Simulation summary

In the lab, unstrained PbZrO3 (Pbam) shows a volume of 14.27 Å³/atom (100 K, diffraction).
Task: estimate the HSE result for PbZrO3 (P21/m) (-1.2% uniaxial strain along [010]).
Answer: volume 13.9 Å3/atom

Task: estimate the r²SCAN result for ZrTi5C3 (#12).
Answer: volume 13.8 Å3/atom

Q: What does r2SCAN+U+rVV10 give for TlCdFe2Cl8 (#1)?
A: The volume is 27.3 Å3/atom.

Q: What does GGA-PBEsol give for KCsAl2Si2 (P4mm)?
A: The volume is 27.0 Å3/atom.

Q: What does r²SCAN give for SrPt3As (#99)?
A: The volume is 19.4 Å3/atom.

Q: What does GGA-PBEsol give for CaCuBi (Pnma)?
A: The volume is 23.0 Å3/atom.

Q: What does r²SCAN give for CaRh2Al8 (#55)?
A: The volume is 17.2 Å3/atom.

Task: estimate the HSE result for HfZr2N (#5).
Answer: volume 17.9 Å3/atom

Measurements on MgAu3 (Cmcm) find a volume of 16.92 Å³/atom (diffraction).
Task: estimate the r²SCAN result for MgAu3 (I4/mmm).
Answer: volume 17.3 Å3/atom

Q: What does HSE06+D3 give for CuNCO (#11) (ε_biax = -0.75% in the (001) plane)?
A: The volume is 14.4 Å3/atom.

Task: estimate the r²SCAN result for Hf2V3Mn (R-3m).
Answer: volume 16.2 Å3/atom

Task: estimate the r²SCAN result for Sr2EuNbO6 (#14).
Answer: volume 14.4 Å3/atom

Task: estimate the r2SCAN+rVV10 result for LaYSb (#139).
Answer: volume 29.3 Å3/atom

Task: estimate the rVV10 result for CH7Al3O (#2).
Answer: volume 13.9 Å3/atom

Q: What does GGA-PBEsol give for Ti7Cr (#65)?
A: The volume is 15.9 Å3/atom.

Q: What does r2SCAN+D4 give for NaZnSeH (#166)?
A: The volume is 18.0 Å3/atom.

Q: What does rVV10 give for PtNb2S4Se2 (#12) (ε_biax = +1.2% in the (010) plane)?
A: The volume is 21.3 Å3/atom.

Experiment gives AmI2 (P21/c) a volume of 41.68 Å³/atom (diffraction).
Q: What does r2SCAN+rVV10 give for AmI2 (#14)?
A: The volume is 39.0 Å3/atom.

Task: estimate the GGA-PBEsol result for RbLiHgSe2 (I-4m2) (remark: doubtful).
Answer: volume 26.2 Å3/atom

When unstrained MoCo3 (P63/mmc) is measured, the volume is 11.69 Å³/atom (diffraction).
Q: What does SevenNet-0 (machine-learned potential) give for D019 MoCo3 (-3% axial strain in the [1-100] direction)?
A: The volume is 11.5 Å3/atom.

When Zn2Ge3O8 (P4332) is measured, the volume is 10.65 Å³/atom (diffraction).
Q: What does r2SCAN0 give for Zn2Ge3O8 (#212)?
A: The volume is 10.4 Å3/atom.

Q: What does HSE give for Cs2Na3LiAsP (#6)?
A: The volume is 31.4 Å3/atom.

Task: estimate the r2SCAN+rVV10 result for Tl2AgGdI6 (P-3).
Answer: volume 40.2 Å3/atom

Q: What does r²SCAN give for Nb3B4Se (P-6m2)?
A: The volume is 11.2 Å3/atom.